Calculated properties

Calculations on La2Rh3Cu7 [P2/m, #10] with r²SCAN yield a width of hyperbolic range of 0.00 eV and a mean interband ε2 from 800 to 2500 nm of 38.
With r2SCAN+rVV10, we obtain for monolayer PdSe2 on TiN(110) (remark: the sheet didn't stay whole) a unrelaxed work of separation of 2.01 J/m², a spacing of 2.22 Å, a work function of the contact of 3.06 eV and a change of vacuum level on adding the sheet of 1.67 eV.
Calculations on RaPd2P4 [I4/mmm] with PBEsol+DMFT at 600 K with a fixed double counting yield a magnetic ions' share of the states at the poorer edge of the gap by DMFT, taken as 0 if there is no gap or a wide band sets it of 0.00 %.
Calculations on BaSr2Cd [I4/mmm, #139] with HSE06 yield a density of states within about 0.2 eV of the Fermi level of 0.847 states/eV per atom, a shear modulus (Hill average) of 9.78 GPa, a Young's modulus (Hill average) of 23.92 GPa, an elastic constant C11 of 26.61 GPa, an elastic constant C12 of 7.55 GPa and an elastic constant C13 of 9.65 GPa.
With r2SCAN+rVV10, we obtain for cubic barium hafnium sulfide an energy above hull of 29 meV/atom, a cohesive energy of 5.76 eV/atom, a density of 5.55 g/cm³ and a formation energy with spin-orbit coupling of -2.133 eV/atom.
Calculations on Ti2VO2(PO4)2 [P21/c] with r2SCAN+U yield an elastic constant (C46) of -1.1 GPa.
Calculations on double perovskite strontium copper tellurate with r2SCAN+U yield a shear modulus of 55 GPa and a Young's modulus of 146 GPa.
With r²SCAN, we obtain for antifluorite Mg2Ge [Fm-3m] (at 600 K) a cubic forces at classical thermal displacements percent of harmonic of 28, a four phonon percent of heat carrying phonons scattering of 14 and a tunnelling percent of conductivity of 5.
Calculations on SrCu2GeS4 [P3221] with r2SCAN+rVV10 yield a lattice thermal conductivity along a at 300 K by the Boltzmann equation in r2SCAN of 1.96 W/(m K), a lattice thermal conductivity along b at 300 K by the Boltzmann equation in r2SCAN of 1.96 W/(m K), a lattice thermal conductivity along c at 300 K by the Boltzmann equation in r2SCAN of 1.80 W/(m K), a free path beyond which half of the heat is carried at 300 K by the Boltzmann equation in r2SCAN of 53.0 nm, a mean lattice thermal conductivity with one isotope of each element at 300 K by the Boltzmann equation in r2SCAN of 1.92 W/(m K) and a share of the heat-carrying phonons' scattering that is by four-phonon collisions at 300 K by the Boltzmann equation in r2SCAN of 8.5 %.
Calculations on Sr2GaAl2 [C2/m, #12] with r²SCAN yield a field gradient Vzz (Ga) of 5.84 ×10²¹ V/m², a field gradient's asymmetry (Ga) of 0.64, a quadrupole coupling size (Ga) of 24.1 MHz and a highest NQR line (Ga) of 12.9 MHz.
Calculations on Ca5Al5Bi [P-6m2, #187] with r²SCAN yield a nearest neighbours (Al–Al) of 2.70 Å, a nearest neighbours (Ca–Al) of 3.09 Å and a nearest neighbours (Ca–Bi) of 3.23 Å.
With r2SCAN shifted to the HSE06 gap, we obtain for sodium hexanitritoiridate(III) [R-3m, #166] an onset of direct absorption at 1 per μm of 4.55 eV, a theoretical onset above band gap of 0.13 eV, an onset of direct absorption at 10 per μm of 4.93 eV, a direct absorption at 589 nm of 0.00 per μm and an efficiency of an ideal solar cell 0.5 μm thick by direct absorption of 0.0 %.
With r²SCAN, we obtain for the Hf 4f core level of ordered Hf0.75Ti0.25N [Pm-3m, #221] (reference: hafnium, in space group 194) a binding energy from the Fermi level of 14.97 eV, a binding energy shift of 0.77 eV, an initial state part of the shift of 0.58 eV and a screening part of the shift of 0.19 eV.
With r2SCAN+rVV10, we obtain for Al3Te3I [Pnma, #62] a rms displacement along one axis at 298 K (Al) of 0.132 Å, a rms displacement along one axis at 298 K (Te) of 0.128 Å and a rms displacement along one axis at 298 K (I) of 0.158 Å.
Calculations on LaY2Bi3 [Immm, #71] with r2SCAN+rVV10 yield a theoretical band gap with spin-orbit coupling of 0.00 eV.
Calculations on a random substitutional alloy of Y0.75La2.25Ru [Pnma, #62] with r²SCAN yield a mean nearest neighbour distances (Y–Ru) of 2.94 Å and a mean nearest neighbour distances (La–Ru) of 2.92 Å.
With r²SCAN, we obtain for a (10-11) slab of Th4OsCSb2 [P-3m1, #164] a work function of 3.97 eV.
With AM05, we obtain for Sr4Zn2SbAsBi2 [Cm, #8] a theoretical smallest direct gap of 0.189 eV.
Calculations on a (0 1 0) slab of Hf3Fe2Si3 [Cmcm, #63] (outermost layer 2 Hf, subsurface 2 Si) with r²SCAN yield a tensile surface stress averaged over directions of 1.3 N/m.
With r²SCAN, we obtain for Fe11Co5 [P4/mmm, #123] a shear modulus of 110 GPa, a Young's modulus of 278 GPa, a Poisson ratio of 0.27, a density of 8.25 g/cm³, a hydrostatic bulk modulus of 197 GPa and a universal anisotropy index of 0.39.
Calculations on Cs2RbAgF6 [Fm-3m, #225] with r²SCAN (remark: doubtful: a missing or small moment may come from starting with too little spin, or none) yield a density of states within about 0.2 eV of the Fermi level of 0.998 states/eV per atom.
Calculations on a pair made of a B dopant on a C site and a Mg dopant on a Si site in 4H-carborundum [P63mc, #186] with HSE06 (remark: B_C–Mg_Si(+3) can rearrange into a lower defect; B_C–Mg_Si can rearrange into a lower defect) yield a binding energy (positive if they attract) (Fermi level at the valence band's top) of 3.13 eV.
Calculations on CaPt2Ge2 [P4/nmm] with r²SCAN (remark: elastically unstable) yield an elastic constant (C11) of 159 GPa, an elastic constant (C12) of 72.2 GPa, an elastic constant (C13) of 113 GPa, an elastic constant (C33) of 175 GPa, an elastic constant (C44) of 34.1 GPa and an elastic constant (C66) of -2.3 GPa.
Calculations on La3PdPt2In3 [P-62m, #189] with r²SCAN yield a shear modulus of 31.8 GPa, a Young's modulus of 85.3 GPa, a Poisson ratio of 0.34, a density of 9.65 g/cm³, a hydrostatic bulk modulus of 88.5 GPa and a universal anisotropy index of 0.59.
With evGW0@r2SCAN, we obtain for BZO [I4/mcm, #140] a theoretical band gap of 5.00 eV. Experimentally, BaZrO3 (Pm-3m) has a band gap of 4.93 eV (powder, diffuse reflectance).
With r²SCAN, we obtain for the Bi 4f core level of SrBi2O6 [P-31m, #162] (reference: bismuth, in space group 166) a binding energy from the valence band top of 156.43 eV, a binding energy shift of -0.57 eV, an initial state part of the shift of -1.89 eV and a screening part of the shift of 1.32 eV.
Calculations on Pd4Pt5 [Immm, #71] with r²SCAN yield a volume of 15.1 Å³/atom.
With OFR2, we obtain for ZnAlPTe [R3m, #160] a formation energy of -0.50 eV/atom.
Calculations on TlAgV2O6 [C2/c] with r²SCAN yield an elastic constant (C46) of -2.5 GPa.
Calculations on Bi3SbTe6 [R-3m] with r2SCAN+rVV10 and r2SCAN yield an electron Frohlich coupling of 0.280, an electron polaron binding of 4.1 meV, an electron polaron mass of 0.13 m_e, a hole Frohlich coupling of 0.304, a hole polaron binding of 4.4 meV and a hole polaron mass of 0.16 m_e.
Calculations on KHfS3 [C2/c, #15] with r2SCAN+rVV10 yield a mean Bader basin volume (K) of 21.4 Å³, a mean Bader basin volume (Hf) of 12.5 Å³ and a mean Bader basin volume (S) of 31.4 Å³.
Calculations on an Au dopant on a Hg site in cinnabar (mercuric sulfide) with r2SCAN+rVV10, against HSE06's band edges yield a defect's acceptor level, above the valence-band top of 0.76 eV, a defect's deepest level, from the nearer band edge of 0.76 eV, a peak of the defect's emission of 0.86 eV and a defect's classical barrier to capture of 0.32 eV.